## cubic Th2Pd6Be (No. 225)
DFT (r2SCAN) results
volume per atom: 17.7 Å³/atom

## monoclinic MgGaAs (No. 5)
MACE-MPA-0 (machine-learned potential) results
remark: doubtful
volume per atom: 23.3 Å³/atom

## triclinic C18H24N2O4 (No. 2), at 1 gigapascals
HSE06+D3 results
volume per atom: 8.1 Å³/atom
observed: C18H24N2O4 (P-1) at ambient pressure: volume 9.02 Å³/atom (93 K, diffraction)

## brookite TiO2 (No. 61), uniaxial strain ∥ [001]: -1.6%
Buckingham (force field) results
volume per atom: 10.5 Å³/atom
observed: unstrained TiO2 (Pbca): volume 10.72 Å³/atom (diffraction)